Simulation summary

Experiment gives K3BP2 (C2/c) a volume of 29.20 Å³/atom (diffraction). monoclinic K₃BP₂ (C2/c, No. 15) was studied in r²SCAN+rVV10, where its mean atomic volume equals 28.3 Å3/atom.
Hf(HPO3)2 (P-3m1) was studied in r²SCAN+rVV10, where its mean atomic volume equals 12.2 Å3/atom.
Measurements on SnF2 (P212121) find a volume of 18.11 Å³/atom (diffraction). SnF2 (Pbcn) was studied in r²SCAN+rVV10, where its mean atomic volume equals 16.4 Å3/atom.
Within LDA, hexagonal vanadium phosphide (VP) (P6₃/mmc, No. 194) is found to have a mean atomic volume of 13.1 Å3/atom.
When KSbO3 (R-3) is measured, the volume is 15.11 Å³/atom (diffraction). Within PBEsol, KSbO3 (R-3) is found to have a mean atomic volume of 15.5 Å3/atom.
tetragonal AuKS₂ (P4/mbm, No. 127) was studied in r²SCAN+rVV10, where its mean atomic volume equals 24.0 Å3/atom.
In experiments on unstrained C (P63/mmc), the volume is 8.82 Å³/atom (diffraction). Within GFN1-xTB (tight binding), graphite (C) (P63/mmc) (+2.4% biaxial strain in the (0001) plane) is found to have a mean atomic volume of 8.9 Å3/atom.
In experiments on V (Im-3m) at ambient pressure, the volume is 13.86 Å³/atom (diffraction). Within r2SCAN, cubic vanadium (V) (Im-3m, No. 229) (at 8 GPa) is found to have a mean atomic volume of 12.8 Å3/atom.
RbTlTeO3 (Pmn21) was studied in r2SCAN, where its mean atomic volume equals 22.8 Å3/atom.
hexagonal PtK₂Te (P6₃/mmc, No. 194) was studied in r2SCAN, where its mean atomic volume equals 35.0 Å3/atom.
trigonal Li₂BC (P3m1, No. 156) was studied in r2SCAN, where its mean atomic volume equals 10.0 Å3/atom.
Within PET-OMat-S (machine-learned potential), trigonal WHfC (P3m1, No. 156) is found to have a mean atomic volume of 14.1 Å3/atom.
tetragonal WNb₂ (I4/mmm, No. 139) was studied in PBEsol, where its mean atomic volume equals 16.8 Å3/atom.
Measurements on unstrained CaSi2 (P-3m1) find a volume of 22.25 Å³/atom (diffraction). hR3-calcium disilicide (+1.2% uniaxial strain along [11-20]) was studied in PBEsol, where its mean atomic volume equals 22.0 Å3/atom.
tetragonal B₂NP (P-4m2, No. 115) (+1% uniaxial strain along [001]) was studied in r2SCAN, where its mean atomic volume equals 8.8 Å3/atom.
Cs2AgBaCl6 (Fm-3m) was studied in r2SCAN, where its mean atomic volume equals 34.5 Å3/atom.